When La12Cu6O25 (C2) is calculated with HSE06, the calculated energy gap is 1.28 eV.

We ran HSE06 on Ag2GeSeS2 (Cmc21) and found that its calculated energy gap is 1.46 eV.

We ran HSE06, corrected for spin-orbit coupling on CaPtO3 (Cmcm) and found that its calculated energy gap is 3.22 eV.

When CuK₅O₂Se (P4/mmm) is calculated with HSE06, the calculated energy gap is 2.64 eV.

When KLiO₂Zn (P3m1) is calculated with B1WC, the calculated energy gap is 3.21 eV.

We ran r2SCAN on CaLa3C (P21/c) and found that its calculated energy gap is 0.00 eV.

When TiIrBi (F-43m) is calculated with r2SCAN, the calculated energy gap is 0.93 eV.

When ZrS3 (P21/m) is calculated with r2SCAN+D3, the calculated energy gap is 1.45 eV. Experimentally, it has a band gap of 2.0 eV (roughly, at an unstated temperature).

When Ni₃PtTa₈ (P422) is calculated with HSE06, the calculated energy gap is 0.00 eV.

We ran HSE06+D3 on Ga₁₂S₁₁Te (P31m) and found that its calculated energy gap is 2.08 eV.

When MgSiO3 post-perovskite (Cmcm) is calculated with PBE0, the calculated energy gap is 7.79 eV. Measurements on MgSiO3 (enstatite, Pbca) find a band gap of 8.8 eV (300 K, normal-incidence specular reflectance).

When As₅B₄Ga (Cm) is calculated with LDA, the calculated energy gap is 0.48 eV.

When BaLi₂SnTe₄ (I4̄2m) is calculated with an optimally tuned hybrid with spin-orbit coupling, the calculated energy gap is 1.55 eV.

We ran MN15 on zinc-blende cadmium selenide (F4̄3m) (uniaxially strained by +3% along [111], zero transverse strain) and found that its calculated energy gap is 2.33 eV. When unstrained CdSe (sphalerite, F-43m) is measured, the band gap is 1.7 eV (300 K, direct).

We ran HSE06 on a random alloy of Fe₀.₇₅Ni₀.₂₅CO₃ (R3̄c) and found that its calculated energy gap is 3.44 eV.

We ran LDA+SOC on ordered SnS₀.₅Te₁.₅ (P3̄m1) and found that its calculated energy gap is 0.00 eV.